crystal	symmetry	theory	remark	result	measured
In2Al2P3Sb	Cm	r2SCANh	-	mean atomic volume 24.7 Å3/atom	-
Ag5CdCl12	P-1	r2SCAN+rVV10	-	ΔH_f -0.70 eV/atom	-
Cu3Al	Imm2	PET-OMat-S (machine-learned potential)	without LO-TO splitting	ω_max(Γ) 302 cm^-1	-
MoN (molybdenum mononitride)	Pm-3m	DFT (r2SCAN)	-	mean atomic volume 11.4 Å3/atom	MoN (P63mc): volume = 10.01 Å³/atom (diffraction)